DFT results

TiTa2NbC4 (I-4m2, tetragonal)
functional: DFT-r2SCAN
volume: 10.9 Å³ per atom

CaBi2XeO4 (P4/mmm, tetragonal)
functional: r2SCAN+rVV10
density: 6.48 g/cm³
cohesive energy: 3.98 eV/atom

KF3 (I41/amd, tetragonal)
functional: DFT-r2SCAN
density: 2.48 g/cm³
energy above competing phases: 157 meV/atom
cohesive energy: 2.28 eV/atom

Mg3B4O9 (C2/c, monoclinic)
functional: PBE0
calculated band gap: 7.77 eV

TaNbSi (P3m1, trigonal)
functional: DFT-PBE
formation energy: -0.04 eV per atom

BaSn2Sb2 (P-3m1, trigonal)
functional: r2SCAN+rVV10
formation energy: -0.48 eV per atom

La(CN2)Cl (P21/m, monoclinic)
functional: r2SCAN+rVV10
density: 4.50 g/cm³
energy above competing phases: -65 meV/atom
cohesive energy: 6.10 eV/atom

CuAlSiTe4 (I-4, tetragonal), (001)-oriented surface, against: TiO2
functional: HSE06, with the vacuum from r2SCAN+rVV10
surface ionisation energy by HSE06: 4.92 eV
surface electron affinity by HSE06: 3.82 eV

CsAuI2 (I4/mcm, tetragonal)
functional: DFT-PBE
volume: 50.5 Å³ per atom

TaNbMo2 (P2/m, monoclinic)
functional: DFT-r2SCAN
lowest optical phonon at the zone centre (negative if imaginary): 143.9 cm⁻¹

NaLi2Cu2S3 (P-3m1, trigonal)
functional: DFT-r2SCAN
least plasma energy over polarisations: 0.26 eV
share of sunlight that a flat surface absorbs: 61 %
ratio of the second-greatest to the greatest of the three principal plasma energies: 1

KCoO3 (Pm-3m, cubic)
functional: DFT-r2SCAN
volume: 11.0 Å³ per atom

RbCd2SnP3 (Ama2), no spin
functional: DFT-r2SCAN
density: 4.44 g/cm³
cohesive energy: 2.60 eV/atom

rock salt TiC, P = 12 GPa
functional: DFT-PBE
volume: 9.8 Å³ per atom
experiment: TiC (Fm-3m) at ambient pressure: volume = 10.13 Å³/atom (diffraction)

TaAl2 (P6/mmm)
functional: WC
calculated band gap: 0.00 eV

L12 ScPd3 (Pm-3m, cubic)
functional: DFT-PBE
volume: 16.1 Å³ per atom
experiment: volume = 15.63 Å³/atom (diffraction)

C (Fd-3m, cubic), (001) in-plane biaxial strain of +3%
functional: r2SCAN+D3(BJ)-ATM
static dielectric constant: 5.9
experiment: unstrained C (diamond, Fd-3m): static permittivity = 5.5 (298 K)

K2S (Fm-3m, cubic), P = 8 GPa
functional: r2SCAN+D3(BJ)
volume: 26.2 Å³ per atom
experiment: K2S (Fm-3m) at ambient pressure: volume = 33.65 Å³/atom (diffraction)

CsInSb (P4/nmm, tetragonal)
functional: r2SCAN+rVV10, from the Fermi surface
mean plasma frequency: 3.80 eV

BaLaYMgPo5 (Cmc21)
functional: r2SCAN+rVV10
volume: 36.2 Å³ per atom

InP
functional: DFT-PBEsol
shear modulus (Hill average): 32.03 GPa
Young's modulus (Hill average): 82.81 GPa
elastic constant C11: 94.39 GPa
elastic constant C12: 52.67 GPa
elastic constant C44: 42.70 GPa
experiment: shear modulus = 34.3 GPa (isotropic average of measured elastic constants), Young's modulus = 86 GPa, C11 = 102.2 GPa (zinc-blende, single crystal, 298 K, average of three measurements, ultrasound velocity), C12 = 57.6 GPa (cubic ZnS structure), C44 = 46 GPa

CsCl-type YTl
functional: DFT-r2SCAN
density: 9.00 g/cm³
energy above competing phases: 30 meV/atom
cohesive energy: 3.56 eV/atom
states at Fermi level: 0.69 per eV per atom

LaCuTe2 (P3m1, trigonal)
functional: r2SCAN+rVV10
density: 6.29 g/cm³
energy above competing phases: 116 meV/atom
cohesive energy: 4.46 eV/atom

Rb2PtHg (Fm-3m)
functional: DFT-r2SCAN
formation energy: -0.02 eV per atom

BiHgO2Cl (P21/m, monoclinic), (100)-oriented surface
functional: HSE06, with the vacuum from r2SCAN+rVV10
surface ionisation energy by HSE06: 7.43 eV
surface electron affinity by HSE06 at the most stable face: 4.32 eV

B2NAs (P-4m2, tetragonal), (001) in-plane biaxial strain of -1%
functional: DFT-r2SCAN
lattice constant a: 2.961 Å
lattice constant c: 4.298 Å
density: 4.870 g/cm³
mean distance to the nearest neighbour: 1.773 Å
shortest distance from As to its first shell of neighbours: 1.971 Å
longest distance from As to its first shell of neighbours: 1.971 Å

CdVF4 (Cmmm, orthorhombic), start: HSE06
functional: G0W0@HSE06
band gap by G0W0 from HSE06: 3.63 eV
least direct gap within one spin by G0W0 from HSE06: 3.63 eV
splitting of the conduction edge between the spins by G0W0 from HSE06: 0.20 eV
splitting of the valence edge between the spins by G0W0 from HSE06: 5.36 eV

B2 LuIr (Pm-3m, cubic)
functional: DFT-r2SCAN
density: 16.43 g/cm³
energy above competing phases: -99 meV/atom
cohesive energy: 6.74 eV/atom
states at Fermi level: 0.31 per eV per atom

ZnTe, (001) in-plane biaxial strain of +0.5%
functional: PET-OMAD-S (machine-learned potential)
energy relative to the unstrained cell: 0.265 meV/atom
mean in-plane stress, positive in tension: 0.307 GPa

CdSnSb2 (Pmc21, orthorhombic)
functional: r2SCAN+rVV10
density: 5.73 g/cm³
energy above competing phases: 20 meV/atom
cohesive energy: 2.63 eV/atom
states at Fermi level: 0.01 per eV per atom

Au2BiGaO4 (P-3m1, trigonal)
functional: DFT-PBEsol
lowest optical phonon at the zone centre (negative if imaginary): 32.72 cm⁻¹

CaHf2S4 (P2/m, monoclinic)
functional: DFT-r2SCAN
net magnetic moment: 0.00 μB per atom